Formula & Symmetry & Case & Functional & Result & expt. \\
\hline
InCu2LaO4 & P-3m1, no. 164 & - & r2SCAN shifted to the HSE06 gap & computed absorption threshold measured from the band-gap energy 0.77 eV; direct absorption edge (α = 10 μm⁻¹) 4.65 eV; direct-transition absorption coefficient α(589 nm) 0.00 per μm; ideal solar cell efficiency η (thickness L = 0.5 μm, direct absorption) 8.5 % & - \\
pyrite-type OsTe2 & - & - & r²SCAN & reflectivity at 450 nm 47 %; reflectivity at 550 nm 47 %; reflectivity at 633 nm 44 %; reflectivity at 650 nm 43 % & - \\
Bi2Mg2Ca & R-3m, no. 166 & - & HSE06+D3 & V/N 29.1 Å³ per atom & Bi2Mg2Ca (P-3m1): volume 29.76 Å³/atom (diffraction) \\
MnCuYTe3 & Cmcm, no. 63 & at T = 300 K & r2SCAN+rVV10 & median velocity of phonons carrying heat along the worst-conducting direction 1.2 km/s; median phonon lifetime (heat-carrying modes, minimum-κ direction) 62 ps & - \\